Simulation summary

According to r²SCAN+rVV10, NbNI (No. 129) has an average volume per atom of 20.2 Å³ per atom.
At the vdW-DF-C09 level, L12 Pt3In (Pm-3m) (-1% biaxial strain in the (001) plane) shows an average volume per atom of 16.0 Å³ per atom. In experiments on unstrained Pt3In (Pm-3m), the volume is 15.86 Å³/atom (diffraction).
At the r²SCAN+rVV10 level, In2SnTeBr2 (No. 65) shows an average volume per atom of 31.6 Å³ per atom.
According to Stillinger-Weber (force field), zinc-blende CdTe (F-43m) (+2.4% biaxial strain in the (001) plane) has an average volume per atom of 34.8 Å³ per atom. When unstrained CdTe (F-43m) is measured, the volume is 34.01 Å³/atom (diffraction).
According to r2SCAN, Ca2HfTaN4 (No. 166) has an average volume per atom of 12.5 Å³ per atom.
At the r2SCAN level, Nb2Co2GaSb (P-4m2) shows an average volume per atom of 16.4 Å³ per atom.
According to r2SCAN, Sr2BC2N2(CN) (No. 8) has an average volume per atom of 16.8 Å³ per atom.
At the PET-OMat-S (machine-learned potential) level, LaPd2P2 (No. 139) shows an average volume per atom of 17.8 Å³ per atom.
At the r2SCAN level, ThIr3B2 (No. 191) shows an average volume per atom of 13.9 Å³ per atom. As measured, it has a volume of 13.84 Å³/atom (diffraction).
According to PET-MAD-S 1.6 (machine-learned potential), B2 IrAl (at 6 GPa) has an average volume per atom of 13.1 Å³ per atom.
At the PBE level, RbCuF4 (P4/mbm) shows an average volume per atom of 15.6 Å³ per atom.
At the PBE level, NaBiS2 (No. 166) (+1.6% biaxial strain in the (0001) plane) shows an average volume per atom of 24.9 Å³ per atom.
According to PBE+D3(BJ), Cu2O (No. 224) (+1% uniaxial strain along [001]) has an average volume per atom of 13.1 Å³ per atom. As measured, unstrained Cu2O (Pn-3m) has a volume of 12.97 Å³/atom (diffraction).
At the HSE06 level, Li2WO4 (I-42d) shows an average volume per atom of 12.7 Å³ per atom. In the lab, Li2WO4 (C2/c) shows a volume of 10.36 Å³/atom (diffraction).
At the PET-OMAD-S (machine-learned potential) level, AgAl3 (No. 221) shows an average volume per atom of 16.3 Å³ per atom.
According to r2SCAN, K3TlPb4O6 (No. 146) has an average volume per atom of 21.9 Å³ per atom.
At the MACE-MPA-0 (machine-learned potential) level, rocksalt LaTe (-3% biaxial strain in the (111) plane) shows an average volume per atom of 33.5 Å³ per atom. When unstrained LaTe (Fm-3m) is measured, the volume is 33.32 Å³/atom (diffraction).
According to r²SCAN+rVV10, KTl2PdCl5 (P4/mmm) (no spin) has an average volume per atom of 28.5 Å³ per atom.
According to r²SCAN+rVV10, Li5NCl2 (R-3m) has an average volume per atom of 13.3 Å³ per atom.
At the r2SCAN level, TlInSe2 (No. 166) shows an average volume per atom of 27.3 Å³ per atom. In the lab, TlInSe2 (I4/mcm) shows a volume of 27.90 Å³/atom (diffraction).
At the PET-OMAD-S (machine-learned potential) level, Si4C3Ge (No. 115) shows an average volume per atom of 12.4 Å³ per atom.
At the LAK level, Ta (No. 229) shows an average volume per atom of 19.0 Å³ per atom. In the lab, it shows a volume of 18.06 Å³/atom (diffraction).
According to PBEsol, PbSnSSe (No. 160) has an average volume per atom of 26.0 Å³ per atom.
At the r2SCAN level, Mn2FeNiCu (No. 65) shows an average volume per atom of 12.5 Å³ per atom.